{"formula": "α-MoTe2", "xc": "r2SCAN+rVV10", "energy above hull [meV/atom]": 0.0, "cohesive energy [eV/atom]": 3.98, "density [g/cm³]": 7.57, "formation energy with spin-orbit coupling [eV/atom]": -0.298, "experiment": "cohesive energy = 4.05 eV per atom (heats of formation), density = 7.7 g/cm³; MoTe2 (P21/m): formation enthalpy = -84 kJ/mol (powder, 298.15 K, quoted from O'Hare and Hope)"}
{"formula": "UH12C8O6", "sg": "No. 2", "xc": "r2SCAN+rVV10", "mean on site force constant (U) [N/m]": 759, "mean on site force constant (H) [N/m]": 223, "mean on site force constant (C) [N/m]": 819, "mean on site force constant (O) [N/m]": 361}
{"formula": "TaCd16Bi8Sb7O48", "sg": "No. 146", "xc": "r2SCANh", "volume [Å³ per atom]": 14}
{"formula": "quadruple perovskite Ru4Cu3LaO12", "xc": "r2SCAN", "remark": "metallic, and in good metals electrons carry most of the heat", "bulk over shear modulus": 2.59, "longitudinal sound speed [km/s]": 6.94, "transverse sound speed [km/s]": 3.50, "mean sound speed [km/s]": 3.93, "Debye temperature [K]": 535, "minimum lattice thermal conductivity [W/(m K)]": 1.6, "experiment": "Debye temperature = 480 K (polycrystal, calorimetric, T³ term of the heat capacity)"}
{"formula": "Mg2Y3La", "sg": "No. 123", "xc": "r2SCAN", "magnetisation [T]": 0.032, "spin polarisation at Fermi level [%]": -17}
{"formula": "BiCsGeS4", "sg": "No. 14", "case": "(010) facet, terminated by half a layer of S over half a layer of S, S, Bi, Ge, Cs2S2, Ge, Bi, S and 2 S, from the bulk band edges", "xc": "r2SCAN+rVV10", "surface electron affinity [eV]": 3.9}
{"formula": "WGaCdO5", "sg": "No. 15", "xc": "r2SCAN+U", "Curie temperature [K]": 19, "mean field temperature [K]": 43, "Curie Weiss temperature [K]": 43, "magnon bandwidth [meV]": 45, "spin wave stiffness [meV Å²]": 40, "exchange stiffness [pJ/m]": 0.15}
{"formula": "In3AuY3Ge2", "sg": "No. 189", "xc": "r2SCAN", "field gradient Vzz (Y) [×10²¹ V/m²]": 0.89, "field gradient Vzz (In) [×10²¹ V/m²]": -6.31, "field gradient's asymmetry (In)": 0.38, "quadrupole coupling size (In) [MHz]": 118, "highest NQR line (In) [MHz]": 19.4}
{"formula": "Bi2NdO4Br", "sg": "No. 123", "case": "tin-for-bismuth substitution", "xc": "r2SCAN with HSE06 band edges", "unpaired electrons (charge +1)": 0.00, "unpaired electrons (charge 0)": 1, "unpaired electrons (charge -1)": 0.00}
{"formula": "pyrochlore Ti2Y2O7", "sg": "No. 227", "case": "helium at an interstitial site", "xc": "SCAN", "change of the cell's net moment with one He atom added [μB]": 0.00}
{"formula": "Mn2CoO6", "sg": "No. 12", "xc": "r2SCAN+U+rVV10 shifted to the HSE06 gap", "computed onset above band gap [eV]": 0.34, "onset of direct absorption at 10 per μm [eV]": 3.13, "direct absorption at 589 nm [per μm]": 0.00, "efficiency of an ideal solar cell 0.5 μm thick by direct absorption [%]": 5.8}
{"formula": "PbSnBaO3", "sg": "No. 9", "xc": "PBEsol", "bulk modulus [GPa]": 34}